First-principles data

We ran DFT (r2SCAN) on BaAg3In2 (P6/mmm) and found that its Im ε_inter at ħω = 0.5 eV is 78, its Im ε_inter at ħω = 0.75 eV is 33, its Im ε_inter at ħω = 1 eV is 22, its Im ε_inter at ħω = 1.25 eV is 23, its Im ε_inter at ħω = 1.5 eV is 19 and its Im ε_inter at ħω = 2 eV is 18.

We ran DFT (r2SCAN) on TbRhSb (Pnma) and found that its N(EF) with SOC is 0.48 per eV per atom.

We ran hybrid DFT (HSE06) on substitutional Pb on the In site (PbIn) in D019 Ti3In (1/6 substitution) and found that its ΔE_sub is 0.2 eV.

When Rb2LiLa(BO3)2 (P21/c) is calculated with DFT (r2SCAN), the occupation n_4p per Rb atom is 5.9, the occupied Rb 4p band center relative to the valence band maximum is -9.46 eV, the occupation n_5d per La atom is 1.1, the occupied La 5d band center relative to the valence band maximum is -2.47 eV, the occupation n_4f per La atom is 0.2 and the occupied La 4f band center relative to the valence band maximum is -1.57 eV.

When TiNb2B6 (R-3m) is calculated with PET-OMAD-S (machine-learned potential), the lowest zone-centre optic mode frequency (negative when imaginary) is 222.5 cm^-1.

We ran DFT (PBEsol) on MoFe2Pt3 (P4/mmm) (-2.4% biaxial strain in (001), no Poisson relaxation) and found that its density of states N(E) averaged over approximately EF ± 0.2 eV is 0.707 states/eV per atom, its spin polarization P close to the Fermi level is -4.43 %, its maximum local spin moment is 2.752 μB and its average in-plane stress (tensile positive) is -15.84 GPa.

We ran DFT (r2SCAN) on CrV3S6 (P6_322) and found that its volume is 16 Å³/atom.

When holes in NaCd4P3 (R-3m) is calculated with r²SCAN+SOC (remark: The undoped crystal's own electrons and holes change the coefficient by 10 μV/K or more up to 10¹⁸ per cm³ at 600 K and up to 10¹⁹ at 900 K, and the second set's often at heavier doping and lower temperature too. Those values, of which some even have their sign reversed, hang on the gap, and on giving electrons and holes the same relaxation time. r2SCAN usually makes a gap too narrow. HSE06 gives these bands a gap of 0.65 eV), the maximum power factor per unit relaxation time (PF/τ) at room temperature is 7.2 ×10¹⁰ W/(m K² s), the maximum power factor per unit relaxation time (PF/τ) at 600 K is 18 ×10¹⁰ W/(m K² s) and the maximum power factor per unit relaxation time (PF/τ) at 900 K is 37 ×10¹⁰ W/(m K² s).

We ran DFT (PBEsol) on Cd3Hg2Zn3S8 (P3m1) (-1% uniaxial strain parallel to [0001]) and found that its volume is 23 Å³/atom.

We ran r²SCAN+rVV10 on a CaMg2Bi2(0001) [P-3m1]/Nb2O5(100) [C2/c] stack and found that its work per unit area to separate the interface into two free surfaces is 0.86 J/m² and its d_min (film–substrate) is 2.01 Å.

We ran r²SCAN+rVV10 on Ba2HgS3 (Pnma) and found that its mean on-site interatomic force constant (IFC) for Ba is 69 N/m, its mean on-site interatomic force constant (IFC) for Hg is 78 N/m and its mean on-site interatomic force constant (IFC) for S is 80 N/m.

We ran HSEsol on Ag5F4Br(100) surface (I4/m) (3.9 Å thick layer) and found that its surface electron affinity is 3.9 eV.

When double perovskite Ca2CoTeO6 (at a temperature of 600 K) is calculated with r²SCAN+U, the median mean free path of heat carriers is 11 nm, the median group velocity of heat-carrying phonons is 3.3 km/s and the thermal-conductivity-weighted median phonon lifetime is 2.8 ps.

When cubic cadmium selenide (F-43m) (-1.5% equibiaxial strain in (111)) is calculated with DFT (PBEsol), the strain energy Es is 3.668 meV atom⁻¹ and the average in-plane stress (tensile positive) is -1.312 GPa.

We ran rVV10 on NbWSSe3 (P3m1) (under 2 GPa) and found that its lowest zone-centre optic mode frequency (negative when imaginary) is 25.44 cm^-1.

When TlNbB2O6 (Pna2_1) is calculated with DFT (r2SCAN), the ratio of bulk to shear moduli (K/G) is 1.45, the compressional wave velocity is 3.81 km/s, the vt is 2.28 km/s, the Debye sound velocity vD is 2.52 km/s, the T_Debye is 314 K and the κL,min is 0.81 W/(m K).

When LaFeCoGe2 (I-4m2) is calculated with hybrid DFT (HSE06), the computed Eg is 0.0 eV.

We ran AM05 on Pd2ZnAl (Fm-3m) and found that its volume is 14 Å³/atom.

We ran DFT (r2SCAN) on HfZrCoNi (Amm2) and found that its Co-site μ_spin magnitude (incl. SOC) is 0.80 μB.

We ran DFT (PBEsol) on YbNi4Cd (F-43m) (-3% equibiaxial strain in (111)) and found that its strain energy Es is 23.40 meV atom⁻¹ and its average in-plane stress (tensile positive) is -9.689 GPa.

We ran r²SCAN, from the optical spectrum on Li12Mg5Al12 (I-43m) and found that its Drude plasma frequency is 2.93 eV.

When Ir2CoCuAl4 (C222) is calculated with DFT (LDA), the magnetization M is 0.1 μB per atom.

When chalcopyrite zinc tin arsenide (+1.6% uniaxial strain parallel to [110]) is calculated with hybrid DFT (HSE06), the volume is 26 Å³/atom. When unstrained ZnSnAs2 (I-42d) is measured, the volume is 25.04 Å³/atom (diffraction).

When Ba2Zn2BiSbF2 (P4mm) is calculated with DFT (r2SCAN), the computed Eg is 0.0 eV.

We ran r²SCAN+rVV10 on LiTl3Br4 (Pmn2_1) and found that its formation energy is -1.1 eV/atom.

When TiTaCN (P31m) is calculated with SOGGA, the density of states N(E) averaged over approximately EF ± 0.4 eV is 0.427 states/eV per atom.

When SrRhZnSi2 (I-4m2) is calculated with DFT (r2SCAN), the volume is 18 Å³/atom.

We ran r²SCAN+rVV10 on CuP2MoSe6 (C2/c) and found that its harmonic mean of the directional hole effective masses is 0.756 m0, its maximum local spin moment is 2.327 μB and its energy relative to the C2 ordering is 0.188 meV atom⁻¹.

When Ag2Ru2O7 (C2/m) is calculated with DFT (r2SCAN), the elastic tensor component C46 is 3.4 GPa.

We ran HSE06+SOC on free carriers (electrons) in HgZnSe2 (I-42d) and found that its S (300 K, doping 1e+18 cm⁻³) is -180 μV/K and its S (300 K, doping 1e+19 cm⁻³) is -58 μV/K.

When TiVRhAl (F-43m) is calculated with DFT (r2SCAN), the Curie temperature TC is 631 K, the magnetic transition temperature (MFA) is 826 K, the paramagnetic Curie temperature θp is 826 K, the energy width of the spin-wave spectrum is 241 meV, the spin-wave stiffness constant D is 417 meV Å² and the micromagnetic exchange stiffness is 8.6 pJ/m.

We ran hybrid DFT (HSE06) on Ba3Lu2O6 (I4/mmm) and found that its computed Eg^dir is 3.87 eV and its computed fundamental gap including spin–orbit effects is 3.87 eV.